First-principles data

At the rev-vdW-DF2 level, L21 TiRu2Si shows a formation enthalpy of -0.87 eV atom⁻¹. At the DFT-PBE level, TbFeO3 (Pnma) shows a formation enthalpy of -2.42 eV atom⁻¹. In experiments on it, the formation enthalpy is -1384 kJ/mol (compiled experimental thermochemistry). According to hybrid DFT (HSE06), Li9NTe3 (Pm-3m, cubic) has a formation enthalpy of -0.92 eV atom⁻¹. According to DFT (r2SCAN), intermetallic HfFeNiAl (F-43m, cubic) has a formation enthalpy of -0.43 eV atom⁻¹. According to vdW-DF-cx, ordered MgLaLiSi1.5Ge0.5 (C2, monoclinic) (remark: doubtful: it includes the strain energy of another functional's geometry) has a formation enthalpy of -0.53 eV atom⁻¹. At the DFT (r2SCAN) level, intermetallic SrAuGa (Imm2, orthorhombic) shows a formation enthalpy of -0.73 eV atom⁻¹. At the DFT-PBEsol level, intermetallic MgPd2Ag (P4/mmm, tetragonal) shows a formation enthalpy of -0.44 eV atom⁻¹. According to DFT (r2SCAN), sodium lanthanum oxide (NaLa3O4) (Pm-3m, cubic) has a formation enthalpy of -2.91 eV atom⁻¹. At the rVV10 level, ZnCu2GeSe4 (Pmn21, orthorhombic) shows a formation enthalpy of -0.33 eV atom⁻¹. At the DFT (r2SCAN) level, filled β-cristobalite-type TaCsN2 shows a formation enthalpy of -1.12 eV atom⁻¹. According to DFT (r2SCAN), intermetallic TaZn3 (Pm-3m, cubic) has a formation enthalpy of -0.11 eV atom⁻¹. According to DFT-PBEsol, Hf3Rh2AuAl3 (P-62m) has a formation enthalpy of -0.77 eV atom⁻¹. At the DFT (r2SCAN) level, potassium scandium oxide (KScO2) (R-3m, rhombohedral) shows a formation enthalpy of -3.02 eV atom⁻¹. At the r2SCAN+rVV10 level, Mg2Cr2S5 (C2/m) shows a formation enthalpy of -1.30 eV atom⁻¹. According to r2SCAN+U+rVV10, francium manganese bromide (Fr2MnBr5) (I4mm, tetragonal) has a formation enthalpy of -1.48 eV atom⁻¹. At the RPA@PBEsol level, intermetallic Fe4Co3Pd (I4/mmm, tetragonal) (remark: doubtful: it includes the strain energy of another functional's geometry) shows a formation enthalpy of -0.03 eV atom⁻¹. At the DFT (r2SCAN) level, intermetallic Ca2Pt3AgZn4 (P-4m2, tetragonal) shows a formation enthalpy of -0.65 eV atom⁻¹. According to r2SCAN+rVV10, SnSb2O7 (Cmmm, orthorhombic) has a formation enthalpy of -1.43 eV atom⁻¹. According to rev-vdW-DF2, silver gold sulfide (AgAuS2) (C2/m, monoclinic) has a formation enthalpy of -0.13 eV atom⁻¹. According to DFT (r2SCAN), intermetallic Sr2ScZn3Sn4 (P-4m2, tetragonal) has a formation enthalpy of -0.48 eV atom⁻¹. According to DFT (r2SCAN), Sr2RhO4 (I4/mmm) has a formation enthalpy of -2.20 eV atom⁻¹. According to SevenNet-0 (machine-learned potential), titanium molybdenum germanide (Ti2MoGe6) (C222, orthorhombic) has a formation enthalpy of -0.39 eV atom⁻¹. According to DFT (r2SCAN), calcium palladium aluminum germanide (CaPdAlGe2) (I-4m2, tetragonal) has a formation enthalpy of -0.62 eV atom⁻¹. At the hybrid DFT (HSE06) level, thallium potassium sulfide (TlKS) (Pnma, orthorhombic) (remark: doubtful: it includes the strain energy of another functional's geometry) shows a formation enthalpy of -0.75 eV atom⁻¹.